Computed values

| Formula | Space group | Case | Theory | Remark | Result | experimental value |
|---|---|---|---|---|---|---|
| non-crystalline W57B31Mo12 | - | - | r²SCAN | a learned potential made the glass | phonon contribution to the entropy at 300 K 3.30 k_B per atom; zero-point energy per atom 50.4 meV per atom | - |
| SrAu2 | Imma | - | r²SCAN | - | heat capacity at 50 K and constant volume 48.0 J/(mol K); heat capacity at 100 K and constant volume 65.7 J/(mol K); heat capacity at 200 K and constant volume 72.3 J/(mol K); heat capacity at 298 K and constant volume 73.8 J/(mol K); heat capacity at 600 K and constant volume 74.7 J/(mol K); heat capacity at 1000 K and constant volume 74.7 J/(mol K) | - |
| Zn5Ga | P4/mmm | - | r²SCAN | - | E_hull 51 meV per atom; cohesive energy per atom 1.65 eV per atom; DOS at the Fermi level 0.25 per eV per atom; bare linear specific-heat coefficient γb 3.54 mJ/(mol K²); ρ_calc 7.40 g/cc | - |
| MnNbSi | P4/nmm, #129 | - | r²SCAN | - | E_hull 43 meV per atom; cohesive energy per atom 5.34 eV per atom; DOS at the Fermi level 0.49 per eV per atom; bare linear specific-heat coefficient γb 3.48 mJ/(mol K²); ρ_calc 6.87 g/cc | - |
| niobium arsenide (NbAs) | I41md, #109 | - | r²SCAN | - | heat capacity at 50 K and constant volume 7.4 J/(mol K); heat capacity at 100 K and constant volume 25.8 J/(mol K); heat capacity at 200 K and constant volume 41.4 J/(mol K); heat capacity at 298 K and constant volume 45.8 J/(mol K); heat capacity at 600 K and constant volume 48.8 J/(mol K); heat capacity at 1000 K and constant volume 49.4 J/(mol K) | heat capacity 46.08 J/(mol K) (Weyl semimetal phase, single crystal, 300 K, thermal relaxation calorimetry) |
| ScRh4Sn6 | I-42m | - | r²SCAN | - | E_hull 50 meV per atom; cohesive energy per atom 4.66 eV per atom; DOS at the Fermi level 0.47 per eV per atom; bare linear specific-heat coefficient γb 12.3 mJ/(mol K²); ρ_calc 8.50 g/cc; DFT+SOC formation energy -0.529 eV per atom | - |
| BaCF | C2/m, #12 | - | r²SCAN | - | heat capacity at 50 K and constant volume 19.8 J/(mol K); heat capacity at 100 K and constant volume 43.5 J/(mol K); heat capacity at 200 K and constant volume 61.5 J/(mol K); heat capacity at 298 K and constant volume 66.3 J/(mol K); heat capacity at 600 K and constant volume 70.5 J/(mol K); heat capacity at 1000 K and constant volume 72.6 J/(mol K) | - |
| Al4AuLaSi2 | R-3m, #166 | - | r²SCAN | - | E_hull 0.0 meV per atom; cohesive energy per atom 4.37 eV per atom; DOS at the Fermi level 0.22 per eV per atom; bare linear specific-heat coefficient γb 4.16 mJ/(mol K²); ρ_calc 5.08 g/cc; DFT+SOC formation energy -0.501 eV per atom | - |
| W2Ti2C3(001) surface | C2/m, #12 | film 10.3 angstroms in thickness | PBEsol+DMFT | - | Sommerfeld coefficient 9.233 mJ/(mol K²) | - |
| Nb2V5W2 | P-1 | - | r²SCAN | - | E_hull 99 meV per atom; cohesive energy per atom 5.78 eV per atom; DOS at the Fermi level 1.03 per eV per atom; bare linear specific-heat coefficient γb 21.78 mJ/(mol K²); ρ_calc 9.92 g/cc; DFT+SOC formation energy 0.019 eV per atom | - |
| FeMn2Ge | F-43m, #216 | - | r²SCAN | - | E_hull 88 meV per atom; cohesive energy per atom 3.80 eV per atom; DOS at the Fermi level 0.59 per eV per atom; bare linear specific-heat coefficient γb 5.52 mJ/(mol K²); ρ_calc 7.68 g/cc | - |
| CaYRh2Ga | Imm2 | - | r²SCAN | - | E_hull 16 meV per atom; cohesive energy per atom 4.78 eV per atom; DOS at the Fermi level 0.48 per eV per atom; bare linear specific-heat coefficient γb 5.65 mJ/(mol K²); ρ_calc 6.69 g/cc | - |
| Pt3Pd2Ti | Cmmm, #65 | - | r²SCAN | - | E_hull 0.0 meV per atom; cohesive energy per atom 5.62 eV per atom; DOS at the Fermi level 0.65 per eV per atom; bare linear specific-heat coefficient γb 9.18 mJ/(mol K²); ρ_calc 15.62 g/cc; DFT+SOC formation energy -0.616 eV per atom | - |
| CuAgTeO(100) surface | P4/nmm, #129 | film 3.8 angstroms in thickness | PBEsol+DMFT | - | Sommerfeld coefficient 3.896 mJ/(mol K²) | - |
| Ir3Co3Cr2 | P-6m2, #187 | - | r²SCAN | - | E_hull 73 meV per atom; cohesive energy per atom 5.40 eV per atom; DOS at the Fermi level 0.67 per eV per atom; bare linear specific-heat coefficient γb 12.72 mJ/(mol K²); ρ_calc 13.9 g/cc; DFT+SOC formation energy -0.087 eV per atom | - |
| AlB2-type vanadium diboride (VB2) | - | under +1.5% shear between [0001] and [1-100] | PBEsol+DMFT | - | Sommerfeld coefficient 3.555 mJ/(mol K²) | unstrained VB2 (P6/mmm): Sommerfeld coefficient 4.83 mJ/(mol K²) |